| composition | unit-cell volume [Å³], lab-measured |
|---|---|
| C10H7N3S2 (P21/m, 44 atoms per cell, diffraction) | 524 |